Calculated properties

formula, symmetry, system, theory, remark, computed E_gap [eV], expt.
Fe2K2SeS3, "P1, no. 1", -, DFT-HSE06, -, 2.27, -
SnTiZn2O6, "R3, no. 146", in the Zn2TiGeO6 lattice, PBE0+SOC, -, 5.60, -
TaMgYSrO6, "Pc, no. 7", -, DFT-HSE06, -, 6.01, -
NiMn3, "Pm-3m, no. 221", -, DFT-r2SCAN, doubtful, 0.00, -
OsSc6O12, "R-3, no. 148", -, DFT-HSE06, -, 1.39, -
BiYO4, "P2/c, no. 13", -, DFT-HSE06, -, 2.16, -
AlCaGeH, "P4/nmm, no. 129", -, DFT-HSE06, -, 0.14, -
PdPtCd2, P4/mmm, -, DFT-r2SCAN, -, 0.00, -
beta-lead monoxide, -, -, DFT-HSE06, -, 2.90, band gap = 2.7 eV (at an unstated temperature)
Mg2CdY3Cu3, Amm2, -2.25% biaxial strain in the (001) plane, DFT-HSE06, -, 0.00, -
BaCaTaNbO6, F-43m, +1% uniaxial strain along [001], HISS+SOC, -, 0.00, -
chalcopyrite ZnSnP2, I-42d, +1% biaxial strain in the (110) plane, DFT-r2SCAN, -, 1.11, "unstrained ZnSnP2 (I-42d): band gap = 1.66 eV (298 K, direct)"
C14H6N4O7, P21, -, DFT-HSE06, -, 2.50, -
In4BaO7, "C2/c, no. 15", -, DFT-HSE06, -, 3.06, -
ordered BeTe0.5Se0.5, "Cmmm, no. 65", -, PBE0, -, 3.81, -
TaRu3, Pnma, -, DFT-r2SCAN, -, 0.00, -